rhombohedral Co2PbRbCl8 [#148]
functional: r²SCAN+U+rVV10
average atomic basin volume of rubidium from Bader analysis: 29.2 Å3
average atomic basin volume of lead from Bader analysis: 21.8 Å3
average atomic basin volume of cobalt from Bader analysis: 12.5 Å3
average atomic basin volume of chlorine from Bader analysis: 30.8 Å3

4H-carborundum, Fe_C, 2a (0, 0, 0.19)
functional: r²SCAN with HSE06 band edges
number of unpaired electrons (q = +3): 3
number of unpaired electrons (q = +2): 2
number of unpaired electrons (q = +1): 1
number of unpaired electrons (q = 0): 0.00
number of unpaired electrons (q = -1): 1
number of unpaired electrons (q = -2): 0.00

cubic Rb3HTe [#221]
functional: r²SCAN+rVV10
magnetic moment per atom: 0.00 Bohr magnetons per atom

ScInO3 [R-3]
functional: hybrid DFT (HSE06)
magnetic moment per atom: 0.00 Bohr magnetons per atom

La4RhIrAu2 [P2/m]
functional: DFT (r2SCAN)
optical reflectivity R at 450 nm: 42 %
optical reflectivity R at 550 nm: 50 %
optical reflectivity R at 633 nm: 62 %
optical reflectivity R at 650 nm: 63 %

monoclinic Bi3O5 [#12]
functional: DFT (r2SCAN)
interband contribution to ε2 at 3 eV: 1.9
interband contribution to ε2 at 5 eV: 5.8

Ca2MnAs2 [Cmc21]
functional: DFT (r2SCAN)
me*: 0.57 m_0

tetragonal PdNiSrAs2 [#119]
functional: DFT (r2SCAN)
ρλ along the worst axis: 16.0 ×10⁻¹⁶ Ω m²

Ag2V2O7 [C2/m]
functional: DFT (r2SCAN)
electron DOS mass mde: 5.6 m_0
Nc at 300 K: 3.4e+20 cm⁻³
E(next same-spin CB) − E(lowest CB): 2.24 eV
effective mass (holes): 2.4 m_0
m*_DOS,h: 5.6 m_0
effective density of states at the valence band edge at 300 K: 3.3e+20 cm⁻³

Lu2Ge2O7 [Fd-3m], on the lattice of Lu2Si2O7
functional: PBEsol+D3(BJ)
calculated smallest direct gap: 4.726 eV

rhombohedral Ag6Pt7 [#166]
functional: DFT (r2SCAN)
Re(ε) at 633 nm: -9.5
imaginary part of the dielectric function at 633 nm: 20

Sr2Rh4PtSn3 [P-4m2]
functional: DFT (r2SCAN)
Sr 4d contribution to N(EF) in states per eV per Sr atom: 0.22
Rh 4d contribution to N(EF) in states per eV per Rh atom: 0.37
Pt 5d contribution to N(EF) in states per eV per Pt atom: 0.48
Sn 5s contribution to N(EF) in states per eV per Sn atom: 0.047
Sn 5p contribution to N(EF) in states per eV per Sn atom: 0.27

SbSF [Pna21]
functional: r²SCAN+rVV10
D_calc: 4.71 g/cm³
energy relative to the most stable decomposition products: 52 meV per atom
cohesive energy Ec: 3.47 eV atom⁻¹

trigonal TiHf3Se5Te3 [#156], at a pressure of 2 GPa
functional: DFT (LDA)
atomic volume: 22.8 A^3/atom

tetragonal Sn2La4As [#122]
functional: DFT (r2SCAN)
plasma energy: 1.58 eV
rms electron group velocity at EF: 1.99 ×10⁵ m/s
ρλ: 43.2 ×10⁻¹⁶ Ω m²
smallest principal plasma frequency: 1.15 eV
maximum plasma energy ħω_p: 1.76 eV
ρ0λ along the best axis: 35.8 ×10⁻¹⁶ Ω m²

orthorhombic Zn2CaBaGe2 [#44]
functional: HISS
density of states within about 0.4 eV of the Fermi energy: 0.121 states/eV per atom
mixing enthalpy with respect to P63/mmc BaZnGe and P63/mmc CaZnGe: 31.46 meV per atom

CrB-type NiZr
functional: DFT (PBEsol)
formation enthalpy: -0.48 eV atom⁻¹
measured: formation enthalpy -97.1 kJ/mol (powder, calorimetry)

rhombohedral PuDy3Na4S8 [#166]
functional: r²SCAN shifted to the HSE06 gap
remark: 4f levels left out
calculated absorption edge offset above Eg: 0.30 eV
energy at which direct absorption first reaches 10 per micrometre: 4.13 eV
direct absorption coefficient at 589 nm: 0.00 per μm
ideal PCE at 0.5 μm absorber thickness (direct transitions only): 9.7 %

Mo2Co3Ir3 [P-6m2]
functional: DFT (r2SCAN)
plasma energy: 3.58 eV
rms electron group velocity at EF: 3.90 ×10⁵ m/s
ρλ: 16.9 ×10⁻¹⁶ Ω m²
smallest principal plasma frequency: 3.45 eV
maximum plasma energy ħω_p: 3.64 eV
ρ0λ along the best axis: 16.9 ×10⁻¹⁶ Ω m²

CuAu-ordered GaAlN2 [P-4m2], Si on Al's site, in the growth that favours it most
functional: r²SCAN with HSE06 band edges
defect formation energy E^f for a mid-gap Fermi level: -0.45 eV

C10H17Cl3CuN4O [P-1]
functional: r²SCAN+rVV10
average atomic basin volume of nitrogen from Bader analysis: 12.0 Å3
average atomic basin volume of hydrogen from Bader analysis: 5.5 Å3
average atomic basin volume of copper from Bader analysis: 12.3 Å3
average atomic basin volume of carbon from Bader analysis: 9.6 Å3
average atomic basin volume of oxygen from Bader analysis: 19.2 Å3
average atomic basin volume of chlorine from Bader analysis: 30.9 Å3

tetragonal MoW3 [#139]
functional: DFT (r2SCAN)
density of states within about 0.4 eV of the Fermi energy: 0.469 states/eV per atom

hexagonal NbTa2C2S [#194], (0001) facet
functional: DFT (r2SCAN)
r2SCAN molecular adsorption energy of H2O: -1.48 eV

full-Heusler Co2FeGe, uniaxial strain ε = +1.2% along [110]
functional: SevenNet-0 (machine-learned potential)
remark: without LO-TO splitting
top zone-centre optical mode: 229 cm^-1